First-principles data

Q: What does r2SCAN give for low-temperature phase MnBi in P63/mmc?
A: The volume is 24.3 Å³ per atom.
Experimentally, MnBi (P63/mmc) has a volume of 24.50 Å³/atom (diffraction).

Q: What does r2SCAN give for BaCa2 in Fd-3m?
A: The volume is 53.3 Å³ per atom.

Q: What does r2SCAN give for Ni2GdCeAs2 in P-3m1, #164?
A: The site moments (Ce) is 0.87 μB, the site moments (Gd) is 7.10 μB, the site moments (Ni) is -0.12 μB and the site moments (As) is -0.03 μB.

Q: What does r2SCAN+rVV10 give for InBaGeF in P4/nmm, #129?
A: The interband ε2 (3 eV) is 12 and the interband ε2 (5 eV) is 5.0.